Y3PtAl3Ge2 (P-62m); r2SCAN; EFG tensor eigenvalue V_zz for Ge: -10.7 ×10²¹ V/m²; EFG asymmetry (Ge): 0.00; magnitude of C_Q(Ge): 50.9 MHz; position of the highest-frequency peak in the germanium NQR spectrum: 8.48 MHz
B2 PdAl (Pm-3m); PBEsol; V/N: 14 Å3/atom
C15H23NO5 (P1); r2SCAN+rVV10; V/N: 8 Å3/atom [measured: volume 8.69 Å³/atom (120 K, diffraction)]
FeAs3 (Im-3), (201) surface; r2SCAN; γ_surf: 1.0 J/m²
(11-1) M'-ytterbium orthotantalate surface, outermost layer O, subsurface 2 O, from the bulk band edges; HSE06; surface ionisation energy: 8.3 eV
SrAg3Ge (P4/nmm); r2SCAN; lightness (L*): 85; CIE 1976 a* coordinate: -3; yellowness (b*): 2; C*: 4
Cs2HOCl (P21/m), on the lattice of Rb2HOCl; HSE06; computed smallest valence-to-conduction band gap at the same k-point: 5.843 eV
Tl2Sr3Cl8 (C2/m); r2SCAN+rVV10; hull distance: 99 meV per atom; atomisation energy per atom: 3.93 eV/atom; theoretical density: 3.48 g/cm3; formation energy per atom including spin-orbit coupling: -2.284 eV/atom
Pt2AgGe4 (C2/m); r2SCAN; elastic stiffness constant C46: -4.9 GPa
Sm3AlS6 (Cmc21); r2SCAN; V/N: 24 Å3/atom
Pt2Ag4Ga (I4/mmm); G0W0 from r2SCAN; hot-electron lifetime at 2 eV (G0W0): 14.4 fs; electron inelastic mean free path λ at 2 eV in the G0W0 approximation: 17.9 nm; electron inelastic mean free path λ at 5 eV in the G0W0 approximation: 3.6 nm; quasihole lifetime at 2 eV from one-shot GW: 16.0 fs; hole IMFP at 2 eV (G0W0): 5.2 nm
Rb4PbCu3F12 (Im-3m); r2SCAN+U; average Bader charge of Rb: 0.90 e; average Bader charge of Pb: 1.62 e; average Bader charge of Cu: 1.44 e; average Bader charge of F: -0.80 e